DFT results

We ran HSE06 on Fr3Ra2SbBr4 [P4/mmm] and found that its calculated energy gap is 0.62 eV.

We ran r2SCAN with spin-orbit coupling on BiTaBrF7 [P1] and found that its VBM spin splitting (r2SCAN) is 75 meV, its r2SCAN spin splitting at the conduction band minimum is 754 meV and its valence-band-edge valley splitting calculated with r²SCAN is 75 meV.

We ran PBE on Sm2Fe4Co13 [R3m] (remark: 4f levels left out) and found that its calculated E_CBM − E_VBM over the mesh k-points only (may exceed the true Eg, taken as 0 if below 0.1 eV) is 0.00 eV.

We ran r2SCAN+rVV10 on CsPaO3 [C2/m] and found that its cell volume per atom is 21.6 Å^3/atom.

We ran r2SCAN+U on BaTiO3 [Cmc21] and found that its cell volume per atom is 18.9 Å^3/atom. Experimentally, BaTiO3 (R3m) has a volume of 12.84 Å³/atom (diffraction).

We ran LDA on AuCu3-type YIn3 [Pm-3m] (remark: doubtful) and found that its Fermi-surface average of vF is 6.415 10⁵ m/s.

We ran r2SCAN+rVV10 on Ca2VN3 [C2/c] and found that its magnetization M is 0.00 μB/atom.

We ran VASP (PBEsol with hybrid band edges) on a crystal of SnS grown at anion share 1 and a temperature of 400 °C, with thallium doping of 10^18.75 per cm³ and found that its log10 p (cm^-3) is 18.99 and its supersaturation Δμ is -0.413 eV.

We ran PET-OMat-S (machine-learned potential) on WCrN2 [Pmma] and found that its cell volume per atom is 9.3 Å^3/atom.

When LiIrTe2 [P-3m1] is calculated with r²SCAN, the crystal density is 8.55 g/cm3 and the crystal binding energy relative to isolated atoms is 3.91 eV atom⁻¹.

When PtS [P42/mmc] (-2% biaxial strain in the (001) plane) is calculated with HSE06, the calculated smallest direct gap is 1.705 eV. As measured, PtS (tetragonal, B17, P42/mmc) has a band gap of 0.64 eV (polycrystal, thermal gap, p-type).

When Ra3CoO5 [P63mc] is calculated with r2SCAN+U, the maximum magnetic moment on an individual atom is 2.95 μB, the μ0M is 0.00 T and the lowest energy among non-FM spin configurations, referenced to FM is -10 meV per magnetic atom.

When Na2AgI4 [C2/m] is calculated with r²SCAN, the crystal density is 4.58 g/cm3, the energy relative to competing phases is 34 meV atom⁻¹ and the crystal binding energy relative to isolated atoms is 2.34 eV atom⁻¹.

When W3Re2 [R-3m] is calculated with SevenNet-l3i5 (machine-learned potential), the cell volume per atom is 15.7 Å^3/atom.

We ran PBEsol on La5Ni2Sn [I4/mcm] and found that its crystal density is 7.21 g/cm3 and its total DOS at the Fermi energy is 0.85 per eV per atom.

We ran r²SCAN on SrNi2Si2 [I4/mmm] and found that its crystal density is 5.19 g/cm3, its energy relative to competing phases is 23 meV atom⁻¹, its crystal binding energy relative to isolated atoms is 4.65 eV atom⁻¹ and its total DOS at the Fermi energy is 0.57 per eV per atom.